Within r2SCAN, CaNiGa<sub>2</sub> [#63] is found to have a highest mode slope of 3.3 cm-1/GPa, a highest mode Gruneisen parameter of 0.90, a least Gruneisen parameter of modes from 50 cm-1 of 0.3 and a bulk modulus of 63 GPa.

Gd<sub>6</sub>BiO<sub>12</sub> [#148] was studied in r2SCAN, where its highest mode slope equals 6.1 cm-1/GPa, its highest mode Gruneisen parameter equals 1.45, its least Gruneisen parameter of modes from 50 cm-1 equals 1.0 and its bulk modulus equals 147 GPa.

Within r2SCAN, Sr<sub>2</sub>Ti<sub>3</sub>O<sub>8</sub> [#12] is found to have a highest mode slope of 4.9 cm-1/GPa, a highest mode Gruneisen parameter of 0.93, a least Gruneisen parameter of modes from 50 cm-1 of 0.71 and a bulk modulus of 130 GPa.

LaCu3Fe4O12 [Im-3] was studied in r2SCAN+U, where its highest mode slope equals 4.2 cm-1/GPa, its highest mode Gruneisen parameter equals 1.46, its least Gruneisen parameter of modes from 50 cm-1 equals 0.5 and its bulk modulus equals 206 GPa. As measured, it has a bulk modulus of 133 GPa (volume against hydrostatic pressure).